HKO7S2 (space group P21/c, No. 14) by DFT-r2SCAN -> Bader partial charge averaged over K sites 0.92 e, Bader partial charge averaged over H sites 0.68 e, Bader partial charge averaged over S sites 3.96 e, Bader partial charge averaged over O sites -1.36 e
RhRu5, (100)-cut slab, about 12 Å thick ({10-11} on the underlying hexagonal axes) by DFT-PBEsol -> N(E) within ~0.2 eV of E_F 1.004 states/eV per atom
Bi2MgZrO6 (space group R3), at 300 K by DFT-r2SCAN -> lattice thermal conductivity 2.5 W/(m K), phonon thermal conductivity of the isotopically pure crystal 2.5 W/(m K), κ_ph with boundary scattering for 100 nm grains 1.9 W/(m K), thermal diffusivity α (lattice only) 1.0 mm²/s, volumetric heat capacity at constant volume 2.48 MJ/(m³ K), heat-capacity-weighted anharmonic linewidth-to-frequency ratio in percent 5.3
Li2NNbO2 (space group C2/c, No. 15) by DFT-HSE06 -> computed E_g^dir 2.21 eV, computed E_g^SOC 2.19 eV
CaN2OW (space group P1, No. 1) by DFT-r2SCAN (remark: signs depend on the cell's orientation) -> piezoelectric constant e11 -1.28 C/m2, piezoelectric constant e12 0.74 C/m2, piezoelectric constant e13 0.25 C/m2, piezoelectric constant e14 -0.74 C/m2, piezoelectric constant e15 -2.82 C/m2, piezoelectric constant e16 -0.99 C/m2
ordered Mg0.5Zn0.5Se (space group P-4m2, No. 115) by r²SCAN+rVV10 -> compressive thermal stress along a per unit temperature rise in a fixed cell at 300 K 1.1 MPa/K, thermal pressure slope ∂P_th/∂T along b at 300 K 1.1 MPa/K, thermal pressure coefficient along the c axis at 300 K 1.0 MPa/K
BiCuF6 (space group R-3, No. 148) by r²SCAN+U -> d_NN(Cu–F) 1.89 angstrom, d_NN(Bi–F) 2.25 angstrom
O4PtV (space group I41md, No. 109) by DFT-r2SCAN -> shear modulus G 106 GPa, elastic modulus (E) 280 GPa, Poisson's coefficient ν 0.32, volumetric mass density 8.30 g cm⁻³, incompressibility K 258 GPa, universal anisotropy index (5G_V/G_R + K_V/K_R − 6) 2.3
Cs4O4Rh(100) surface (space group I4/m, No. 87), 4.3 Å film by WC (remark: not the ground state) -> largest atomic spin magnetic moment 1.484 μB
CdI4Na2 (space group Cmmm, No. 65) by MACE-MPA-0 (machine-learned potential) -> B_0 10 GPa
beta-N4Si3 by DFT-HSE06 -> mean atomic volume 10.4 Å3/atom [experimental value: volume = 10.39 Å³/atom (150 K, diffraction)]
Co2Fe2Y (space group I4/mmm, No. 139) by DFT-r2SCAN -> electron occupation of the 4d subshell per yttrium atom 2.3, normalized first moment of the occupied Y 4d projected density of states about E_F -2.33 eV, electron occupation of the 3d subshell per iron atom 6.7, normalized first moment of the occupied Fe 3d projected density of states about E_F -2.63 eV, electron occupation of the 3d subshell per cobalt atom 7.9, normalized first moment of the occupied Co 3d projected density of states about E_F -2.10 eV
WN(10-10) on a MoO3(100) substrate by r²SCAN+rVV10 -> shortest distance across the interface 2.74 angstrom, interface dipole Δ -1.51 eV
Ga2PdSc (space group Pnma, No. 62) by DFT-r2SCAN -> resistivity–mean free path product along the worst axis 35.9 ×10⁻¹⁶ Ω m²
As4Ba4Zr (space group P42/nmc, No. 137) by r²SCAN+rVV10 -> linear pressure coefficient of E_g -23.7 meV/GPa, computed dE_g/d ln V 0.94 eV, computed direct-gap volume deformation potential a_V 0.96 eV, incompressibility K 39.7 GPa
Sc2Zr3TaN6 (space group C2/m) by DFT-r2SCAN -> density of states at the Fermi level with spin-orbit coupling 0.26 per eV per atom, cohesive energy including spin-orbit coupling 7.00 eV per atom
AsLaNiPRh (space group P4/nmm, No. 129) by DFT-r2SCAN -> ħω_p 2.75 eV, rms electron group velocity at E_F 4.03 ×10⁵ m/s, ρ_0 × λ 29.9 ×10⁻¹⁶ Ω m², lowest Drude plasma frequency 2.33 eV, maximum Drude plasma frequency 2.94 eV, ρλ product along the best axis 24.2 ×10⁻¹⁶ Ω m²
mitrofanovite Pt3Te4, at 600 K by r²SCAN+rVV10 -> median speed of heat-carrying phonons along the highest-κ direction 1.4 km s⁻¹, τ_median of heat carriers along the axis of largest κ 12 ps
TlSe-type In0.5Ga0.5Te(101) surface (space group I4/mcm, No. 140), terminated by Te over InGa by r²SCAN+rVV10 -> directionally averaged tensile surface stress -0.2 N/m
Al2Au4Sc3 (space group C2/m, No. 12) by DFT-r2SCAN -> d_NN(Au–Al) 2.50 angstrom, d_NN(Sc–Au) 2.87 angstrom
Y2Al2Ge (space group Cmcm) by DFT-r2SCAN -> electric field gradient (EFG) V_zz at germanium nuclei 4.01 ×10²¹ V/m², asymmetry parameter of the electric field gradient at Ge 0.19, absolute value of the nuclear quadrupole coupling constant of germanium 19.0 MHz, maximum germanium nuclear quadrupole resonance (NQR) frequency 3.16 MHz
Ag3NbS4 (space group P-43m, No. 215) by r²SCAN+rVV10 -> d_NN(Nb–S) 2.34 angstrom, d_NN(Ag–S) 2.52 angstrom
Mn3(P2O7)2 (space group P1) by r²SCAN+U shifted to the HSE06 gap -> computed blueshift of the absorption onset from the bandgap 0.01 eV, direct-transition absorption onset at α = 10 × 10⁴ cm⁻¹ 1.48 eV, α at 589 nm (direct transitions only) 3.3 per μm, η_max of an ideal 0.5 μm thick solar cell (direct transitions only) 31.3 %
Sn3Zr5 (space group P63/mcm, No. 193) by DFT-r2SCAN -> shear modulus G 58.6 GPa, elastic modulus (E) 150 GPa, Poisson's coefficient ν 0.28, volumetric mass density 7.40 g cm⁻³, incompressibility K 110 GPa, universal anisotropy index (5G_V/G_R + K_V/K_R − 6) 0.26